{"formula": "Co3NiAs4", "sg": "Pm, monoclinic", "xc": "r2SCAN meta-GGA", "product of resistivity and electron mean free path along the least favourable axis [×10⁻¹⁶ Ω m²]": 24.5, "spin polarisation of the current [%]": 52}
{"formula": "CsRe(CN)3", "sg": "Fm-3m, cubic", "xc": "r2SCAN meta-GGA", "average Bader volume of Cs [Å^3]": 39.7, "average Bader volume of Re [Å^3]": 12.6, "average Bader volume of C [Å^3]": 11.8, "average Bader volume of N [Å^3]": 18.0}
{"formula": "LiAgAlInS4", "sg": "I-4, tetragonal", "xc": "PET-OMat-S (machine-learned potential)", "frequency of the lowest Γ-point optical mode (negative values denote imaginary frequencies) [cm-1]": 53.42}
{"formula": "anatase TiO2", "case": "N in an interstitial position (N_i)", "xc": "r2SCAN with HSE06 band edges", "unpaired electron number in the q = +5 state": 0.00, "unpaired electron number in the q = +3 state": 0.00, "unpaired electron number in the q = +2 state": 1, "unpaired electron number in the q = +1 state": 0.00, "unpaired electron number in the q = -1 state": 0.00}
{"formula": "Y2CoGe4", "sg": "Amm2, orthorhombic", "xc": "r2SCAN meta-GGA", "average partial charge on yttrium by Bader partitioning [e]": 1.67, "average partial charge on cobalt by Bader partitioning [e]": -0.55, "average partial charge on germanium by Bader partitioning [e]": -0.70}
{"formula": "NbS2", "sg": "P63mc", "xc": "r2SCAN+rVV10", "log-log slope of magnetic moment versus volume": 0.89, "modulus of hydrostatic compression [GPa]": 37.3, "measured": "NbS2 (3-layer polytype, R3m): bulk modulus = 57 GPa (powder X-ray diffraction in a diamond anvil cell to 14 GPa)"}
{"formula": "NbVMn2", "sg": "Fm-3m", "xc": "r2SCAN meta-GGA", "magnetic moment on the niobium atom [μB]": -0.92, "magnetic moment on the vanadium atom [μB]": -2.10, "magnetic moment on the manganese atom [μB]": 2.55}
{"formula": "Pb2Zr3O8", "sg": "C2/m, monoclinic", "case": "+1.5% (010) biaxial strain", "xc": "r2SCAN meta-GGA", "strain energy Es [meV per atom]": 2.382, "⟨σ∥⟩ (tension positive) [GPa]": 1.808}
{"formula": "BeHgGe2As4", "sg": "I-4, tetragonal", "xc": "r2SCANh", "ΔHf [eV atom⁻¹]": -0.10}
{"formula": "LaTi2Ir3", "sg": "P4/mmm, tetragonal", "xc": "HSE06 hybrid DFT", "ΔHf [eV atom⁻¹]": -0.95}
{"formula": "KIO3", "sg": "R3c, rhombohedral", "xc": "r2SCAN meta-GGA", "wavenumber of the highest-lying longitudinal polar phonon [cm-1]": 812}
{"formula": "NiWSiO6", "sg": "P1", "xc": "r2SCAN+U", "ΔHf [eV atom⁻¹]": -2.31}
{"formula": "CeScBr6", "sg": "P-31m, trigonal", "xc": "HSE06 hybrid DFT", "calculated Eg^dir [eV]": 3.49}
{"formula": "chalcopyrite ZnSnP2", "sg": "I-42d", "case": "gap: HSE06, wavelength: 589, thickness: 500", "xc": "r2SCAN+rVV10", "calculated Kane energy at the minimum direct band gap [eV]": 12.62}
{"formula": "AgGa3As2Se2", "sg": "P-4m2, tetragonal", "case": "Se-site F (F_Se), in the growth environment that most promotes this defect", "xc": "r2SCAN with HSE06 band edges", "ΔEf(q = +1) with the Fermi energy at the VBM [eV]": 0.98, "ΔEf(q = -1) with the Fermi energy at the VBM [eV]": 1.92}
{"formula": "Zr2TiPd4Sb4", "sg": "I-42m, tetragonal", "xc": "HSE06+SOC", "intrinsic carrier conc. (T = 600 K) [cm⁻³]": 4.6e+16, "intrinsic carrier conc. (T = 900 K) [cm⁻³]": 1.4e+18}
{"formula": "LiCuNpSe3", "sg": "Cmcm, orthorhombic", "xc": "r2SCAN meta-GGA", "NN Cu–Se separation [angstrom]": 2.40, "NN Np–Se separation [angstrom]": 2.83, "NN Li–Se separation [angstrom]": 2.94}
{"formula": "Cs2LiVS4", "sg": "Fddd", "xc": "r2SCAN+SOC", "undoped conductivity σ along lattice vector a divided by scattering time τ at 900 K [×10¹⁸ per Ω m s]": 0.00013, "undoped electrical conductivity over relaxation time along the b axis at 900 K [×10¹⁸ per Ω m s]": 5.7e-05}
{"formula": "K2UO4", "sg": "I4/mmm", "case": "O vacancy, site 4e at 0 0 0.15", "xc": "r2SCAN with HSE06 band edges", "remark": "further charges may be stable", "ZPL (e⁻ capture at q = +2) [eV]": 2.02, "Franck–Condon shift for electron capture at charge +2 [eV]": 0.76, "classical electron capture barrier for charge state +2 [eV]": 0.52, "free-to-bound emission peak (radiative electron capture, initial q = +2) [eV]": 1.26}
{"formula": "Ag2TaSbO6", "sg": "Pbca", "xc": "r2SCAN+rVV10", "crystal density [g/cc]": 8.03, "formation energy ΔEcp relative to the most competing phases [meV per atom]": 13, "cohesive energy [eV atom⁻¹]": 5.18}
{"formula": "Zr5N6", "sg": "C2/m, monoclinic", "xc": "r2SCAN with the coupling to phonons", "electronic heat capacity coefficient γel (r2SCAN functional) [mJ/(mol K²)]": 11.63}
{"formula": "PtAlSe4", "sg": "P2/m", "xc": "r2SCAN+rVV10", "L*": 70, "a*": -1, "CIE b*": 0.00, "chroma in the CIE L*a*b* colour space": 1}
{"formula": "Nb3B2", "sg": "P4/mbm, tetragonal", "case": "-1.2% (001) biaxial strain", "xc": "DFT (PBEsol)", "DOS within ~0.2 eV of EF [states/eV per atom]": 0.264, "strain energy Es [meV per atom]": 6.818, "⟨σ∥⟩ (tension positive) [GPa]": -6.907}
{"formula": "In(001) (I4/mmm)/CaSc2O4(001) (Pnma), fit 2", "xc": "r2SCAN+rVV10", "closest atomic contact across the interface [angstrom]": 2.20, "interface dipole [eV]": 0.886}
{"formula": "La3ScS6", "sg": "P21/m", "xc": "HSE06 hybrid DFT", "calculated E_gap [eV]": 1.87}
{"formula": "Ta6FeC3S6", "sg": "C2/m, monoclinic", "xc": "HSE06 hybrid DFT", "remark": "doubtful: it includes the strain energy of another functional's geometry", "ΔHf [eV atom⁻¹]": -0.94}
{"formula": "MgAl2Se4", "sg": "I-42m", "case": "at 600 K", "xc": "r2SCAN+rVV10", "median mean free path of heat carriers [nm]": 33, "median group speed of heat-conducting phonon modes [km s⁻¹]": 2.3, "median heat-carrier lifetime [ps]": 13}
{"formula": "Ag2GaBO4", "sg": "I-4", "case": "B vacancy", "xc": "r2SCAN with HSE06 band edges", "unpaired electron number in the q = 0 state": 1, "unpaired electron number in the q = -1 state": 0.00}
{"formula": "Au13Al5", "sg": "C2/m, monoclinic", "xc": "r2SCAN meta-GGA", "electronic density of states N(EF) with SO coupling [per eV per atom]": 0.27}
{"formula": "Ag2AuZn2", "sg": "Immm, orthorhombic", "xc": "r2SCAN meta-GGA", "imaginary part of the interband dielectric function at 3 eV": 6.7, "imaginary part of the interband dielectric function at 5 eV": 3.6}
{"formula": "Mg2Mn2Ta2O9", "sg": "P-3c1, trigonal", "xc": "r2SCAN+U", "incompressibility [GPa]": 161}
{"formula": "GaP", "sg": "P4_2/mnm, tetragonal", "xc": "r2SCAN meta-GGA", "average electronic part of the relative permittivity": 8.872, "n_avg (long-wavelength limit, mean over directions)": 2.979, "measured": "GaP (F-43m): electronic permittivity = 9.11, refractive index = 2.964 (at 10000 nm)"}